DFT results

Calculations on alpha-O₇Si₂Y₂ (at a temperature of 300 K) with r2SCAN yield a third-order force as a percentage of the second-order force for classical thermal displacements of 13, a 100 × τ_4ph⁻¹/τ_total⁻¹ for heat-carrying modes of 10 and a percentage contribution of tunneling to thermal conductivity of 28.
With LC-ωPBE, we obtain for Si in Ia-3, #206 a cell volume per atom of 17.7 A^3/atom. Experiment gives it a volume of 18.26 Å³/atom (diffraction).
With r2SCAN, we obtain for AlGe₈K₅ in R-3m, #166 an energy separation ΔE to the next valence band of 0.15 eV.
With r2SCAN, we obtain for Al₃Ni₂PdZr₃ in P-62m, #189 a Zr-4d N(E_F) per eV per Zr atom of 0.62, a Ni-3d N(E_F) per eV per Ni atom of 0.36, a Pd-4d N(E_F) per eV per Pd atom of 0.084 and an Al-3p N(E_F) per eV per Al atom of 0.20.
With r2SCAN, we obtain for Be₂CuGaS₄ in I-42m, #121 a B_0 of 92 GPa.
With r2SCAN+rVV10, we obtain for PtTe in R-3m (at 300 K) a frequency at 50% cumulative lattice thermal conductivity of 38 cm-1 and a frequency at 90% cumulative lattice thermal conductivity of 68 cm-1.
With r2SCAN+U+rVV10 and HSE06, we obtain for CoMnS₂ in P-4m2, #115 an ε_s of 10.3.
With r2SCAN, we obtain for HfInZr in I4mm, #107 an intraband plasma frequency of 3.77 eV, an rms Fermi velocity ⟨v_F²⟩^(1/2) of 5.26 ×10⁵ m/s, a ρ_0 × λ of 19.1 ×10⁻¹⁶ Ω m², a smallest intraband plasma frequency of 1.56 eV, a largest principal plasma frequency of 4.48 eV and a ρλ product along the best axis of 13.5 ×10⁻¹⁶ Ω m².
Calculations on As₂Ga₅PS₃ in Pmm2, #25 with GW (G0W0@r2SCAN) yield a calculated minimum direct band gap of 2.30 eV, a VBM quasiparticle weight Z of 0.78, a quasiparticle renormalization factor Z at the CBM of 0.79, a calculated E_g (with SOC) of 2.29 eV and a calculated min. direct gap (incl. SOC) of 2.29 eV.
Calculations on a slab model of the (0001) surface of Ti₃W₄ (around 13 Å thick, {111} surface in the parent cubic setting) with optB86b-vdW yield a near-Fermi-level density of states (DOS, window half-width ≈ 0.2 eV) of 0.976 states/eV per atom.
Calculations on C₂₄H₁₀F₁₀Hg in P-1, #2 with r2SCAN+rVV10 shifted to the HSE06 gap yield a real part of the refractive index at 589 nm with the electric field 33° off the b axis of 1.52, a refractive index for 589 nm light polarised at an angle of 28° to the a-axis of 1.92 and a refractive index n for 589 nm light polarised at 32° to the c axis of 2.09.
With r2SCAN+rVV10, we obtain for AgBa₂P₃ in Fmmm, #69 a V_zz(Ag) of -14.9 ×10²¹ V/m² and a (V_xx − V_yy)/V_zz at the Ag site of 0.83.
Calculations on the (100) face of S₈SnV₄ in F-43m, #216 (terminated by 2 S over 2 S and 2 V) with r2SCAN yield a surface energy of 0.35 J/m2.
With rev-vdW-DF2, we obtain for HfS₆Sn₂ in P-31m, #162 a calculated lowest direct band-gap energy E_dir of 0.694 eV.
Calculations on CaK₂Se₄Zn₂ in C2/m, #12 with r2SCAN+rVV10 yield a m*_DOS (electrons) of 0.25 m₀, a conduction-band effective DOS at room temperature of 3.2e+18 cm⁻³, a spacing of the two lowest CBs of 0.47 eV, a hole effective mass of 0.86 m₀, a hole density-of-states effective mass of 2.0 m₀ and a valence band effective density of states N_v at room temperature of 7e+19 cm⁻³.
With r2SCAN, we obtain for In₇Rh₅ in I4mm, #107 a shortest Rh–In bond length of 2.62 Å.
With r2SCAN+U, we obtain for Bi₂CaMnO₆ in R3, #146 a m_e* of 1.30 m₀.
With r2SCAN, we obtain for MnNi₂ in Cmmm, #65 (remark: the magnetic order is undecided) a largest atomic magnetic moment of 3.55 μ_B, a volume magnetization μ_0M of 1.65 T, an absolute DOS spin polarization at E_F of 47 % and a FM stabilisation energy against the most favourable competing order of 3 meV per magnetic atom.
With r2SCAN+rVV10 with HSE06 band edges, we obtain for monolayer tin diselenide stacked on monolayer hafnium nitride bromide (remark: this method failed a lab check: barrier for holes) a hole barrier from the bottom layer into the top layer of -0.484 eV.
With r2SCAN+rVV10, we obtain for STe₇Zn₈ in P-42m, #111 a density of 5.59 g cm⁻³, an E_hull (compound itself excluded from the hull) of 21 meV per atom and a cohesive energy of the solid of 2.70 eV/atom.
With r2SCAN+rVV10 with HSE06 band edges, we obtain for Tm-site Eu in IOTm in P4/nmm, #129 a number of unpaired non-4f electrons (q = 0) of 6 and a number of unpaired non-4f electrons (q = -1) of 7.
With r2SCAN+rVV10, we obtain for the (100) face of Cd₃S₂Se in Fdd2, #43 (terminated by Cd3S2Se over Cd3S2Se) an isotropic surface stress f (tensile positive) of 0.2 N/m.
With r2SCAN+rVV10, we obtain for C26H24Br2CuN4O8 in P-1 a ΔE_hull of 226 meV per atom, a cohesive energy of the solid of 4.99 eV/atom and a density of 1.85 g cm⁻³.
Calculations on AlMoTi₂ in Fm-3m, #225 (in the unit cell of MoMn₂Al) with r2SCAN yield a min. optical phonon freq. at Γ (imag. as negative) of 205.8 cm-1.
With r2SCAN+U+rVV10, we obtain for BaBr₈Fe₂Tl in P1, #1 a shortest Fe–Br bond length of 2.32 Å, a shortest Ba–Br bond length of 3.20 Å and a shortest Tl–Br bond length of 3.25 Å.
With PBEsol, we obtain for M'-O₄TaY a cell volume per atom of 12.1 A^3/atom. As measured, O4TaY (P2/c) has a volume of 12.25 Å³/atom (diffraction).
Calculations on O₂Ti in C2/m, #12 with PBEsol yield a min. optical phonon freq. at Γ (imag. as negative) of 136.0 cm-1.
With r2SCAN+rVV10, we obtain for SeSnTe in C2/m, #12 (at a temperature of 300 K) a phonon thermal conductivity of 3.2 W m-1 K-1, a κ_lat without phonon-isotope scattering of 3.2 W m-1 K-1, a polycrystalline lattice thermal conductivity (100 nm grain size) of 2.3 W m-1 K-1, a lattice thermal diffusivity α_L of 2.4 mm²/s, a constant-volume heat capacity of 1.36 MJ/(m³ K) and a specific-heat-weighted anharmonic phonon linewidth in percent of frequency of 2.4.
Calculations on CrGeZr in P-62m, #189 with r2SCAN yield a shear modulus of 88.3 GPa, an elastic modulus (E) of 215 GPa, a ν of 0.21, a density of 7.05 g cm⁻³, a bulk modulus B of 125 GPa and an elastic anisotropy index Aᵁ of 0.31.
Calculations on GeSi₃Sn₄ in R3m, #160 with HISS yield a cell volume per atom of 27.1 A^3/atom.
With r2SCAN, we obtain for Ag4TeO5 in I4/m a m_h (∥ ab) of 4.2 m₀ and a m_h* (∥ c) of 1.5 m₀.
Calculations on AgCo₄Nb in F-43m, #216 with r2SCAN yield a cell volume per atom of 12.8 A^3/atom.